[DFT (PBEsol)] hexagonal Ti₃Co₂Au₃ in P6̄2m, #189: volume = 14.6 A^3/atom
[r2SCAN+rVV10] trigonal ScSn₃Bi₅ in P3m1, #156: volume = 33.6 A^3/atom
[r2SCAN+rVV10] trigonal Ge₃Te₂Se in P3̄m1, #164: volume = 24.6 A^3/atom
[PET-OMat-S (machine-learned potential)] tetragonal In₃Sb₂As in I4/mmm, #139, uniaxial [110] strain of +1.6%: volume = 27.6 A^3/atom
[r2SCAN+U] tetragonal NiSb₂O₄ in P4₂/mbc, #135: volume = 15.1 A^3/atom [experiment: volume = 14.79 Å³/atom (diffraction)]
[r2SCAN+rVV10] tetragonal BaGe₂As₂ in P4₂mc, #105: volume = 26.5 A^3/atom [experiment: volume = 26.26 Å³/atom (diffraction)]
[PET-OMAD-S (machine-learned potential)] scheelite-type potassium pertechnetate: volume = 16.8 A^3/atom [experiment: volume = 16.99 Å³/atom (diffraction)]
[DFT (r2SCAN)] Rh3Ir7 in C2/m: volume = 14.1 A^3/atom